Cu2MgTiO4 in P2/m
functional: r2SCAN+U, of the electrons alone, at long wavelengths
birefringence: 0.168
refractive index: 2.421

TiTaVO6 in P42nm
functional: HSE06, on the structure from r2SCAN, of the electrons alone, at long wavelengths
birefringence: 0.130
refractive index: 2.334

NaErF4 in I41/amd
functional: PBE0, of the electrons alone, at long wavelengths
birefringence: 0.020
refractive index: 1.448
experiment: NaErF4 (hexagonal, P-6): refractive index 1.504 (along c)

orthorhombic Ti3O3F6·H2O in Cmm2
functional: r2SCANh, of the electrons alone, at long wavelengths
birefringence: 0.308
refractive index: 1.682

AgScS2 in R3m
functional: HSE06+D3, of the electrons alone, at long wavelengths
birefringence: 0.070
refractive index: 2.611

rhombohedral In3O9ReSi2Sn3 in R3m
functional: r2SCANh, of the electrons alone, at long wavelengths
birefringence: 0.006
refractive index: 2.346

wolframite-type MgMoO4 in P2/c
functional: r2SCANh, of the electrons alone, at long wavelengths
birefringence: 0.238
refractive index: 2.067
experiment: MgMoO4 (C2/m): refractive index 1.82 (powder, at 589 nm, least principal value, grain immersion in white light)

monoclinic calcium monoaluminate in P2_1
functional: r2SCANh, of the electrons alone, at long wavelengths
birefringence: 0.014
refractive index: 1.643
experiment: CaAl2O4 (P21/c): size of the birefringence 0.02 (single crystal, at 589 nm), refractive index 1.643 (at 589 nm, single value)

orthorhombic BBe2GaO5 in Imma
functional: r2SCAN, of the electrons alone, at long wavelengths
birefringence: 0.071
refractive index: 1.799

triclinic Cu3GeNa6O12Ti2 in P-1
functional: HSE06, on the structure from r2SCAN+U, of the electrons alone, at long wavelengths
birefringence: 0.402
refractive index: 1.967